monoclinic TiAu₂Zn₃ (C2/m, No. 12) by r²SCAN → volume per atom 16.1 Å^3/atom
cubic MgY₃O (Pm3̄m, No. 221) by MACE-MPA-0 (machine-learned potential) → volume per atom 22.8 Å^3/atom
hexagonal KZnSb (P6̄m2, No. 187) by r²SCAN → volume per atom 31.5 Å^3/atom [measured: KZnSb (P63/mmc): volume 31.24 Å³/atom (diffraction)]
cubic MnAuSb (F4̄3m, No. 216) by r²SCAN → volume per atom 22.0 Å^3/atom [measured: volume 21.58 Å³/atom (diffraction)]
Mg2Pd8As (P4/mmm) by r²SCAN → volume per atom 15.6 Å^3/atom
cubic ScTiCo₄ (F4̄3m, No. 216) by r²SCAN → volume per atom 13.1 Å^3/atom
monoclinic NbCl₃Br (C2/m, No. 12) by HSE06+D3 → volume per atom 27.0 Å^3/atom
K2CdPbO4 (P2/m) by HSE → volume per atom 15.4 Å^3/atom